DFT results

PBE+U run on delafossite LaCuO2, P = 16 GPa finished: volume per atom = 16 Å^3/atom [measured: LaCuO2 (R-3m) at ambient pressure: volume 18.10 Å³/atom (diffraction)]
PET-OMat-S (machine-learned potential) run on Ru2GeSi (P4/mmm) finished: volume per atom = 13 Å^3/atom
PBEsol run on Cr (Im-3m, No. 229) finished: volume per atom = 11 Å^3/atom [measured: volume 11.99 Å³/atom (diffraction)]
r2SCAN run on SrZnAsH (P3m1, No. 156) finished: volume per atom = 19 Å^3/atom
PBEsol run on rock-salt BaTe, under uniaxial strain of +1.5% in the [001] direction finished: volume per atom = 42 Å^3/atom [measured: unstrained BaTe (Fm-3m): volume 42.62 Å³/atom (diffraction)]
r2SCAN run on η-MgZn2 finished: volume per atom = 16 Å^3/atom [measured: volume 16.23 Å³/atom (diffraction)]
EAM (force field) run on hcp Re (P63/mmc), at 5 GPa finished: volume per atom = 15 Å^3/atom [measured: Re (P63/mmc) at ambient pressure: volume 14.71 Å³/atom (diffraction)]
r2SCAN run on Ti2ScN (P63/mmc) finished: volume per atom = 15 Å^3/atom
EAM (force field) run on AgCuAl (P3m1, No. 156) finished: volume per atom = 15 Å^3/atom
PBE run on Li4Br3Cl (Pm-3m, No. 221) finished: volume per atom = 20 Å^3/atom
r2SCAN run on TiMoC (P3m1, No. 156) finished: volume per atom = 13 Å^3/atom
r²SCAN+rVV10 run on CdI3 (Pmmn, No. 59) finished: volume per atom = 42 Å^3/atom
MACE-MPA-0 (machine-learned potential) run on Rh3Ag (P4/mmm, No. 123) finished: volume per atom = 15 Å^3/atom
PBE run on Pb2ZrTiO6 (P4mm, No. 99) finished: volume per atom = 14 Å^3/atom
r²SCAN+rVV10 run on Ca2FeGaO5 (Ima2, No. 46) finished: volume per atom = 12 Å^3/atom [measured: Ca2FeGaO5 (Pnma): volume 12.31 Å³/atom (diffraction)]
PBE+D3(BJ) run on wurtzite ZnO (P63mc), +3.6% biaxial strain in the (0001) plane finished: volume per atom = 12 Å^3/atom [measured: unstrained ZnO (P63mc): volume 11.90 Å³/atom (298 K, diffraction)]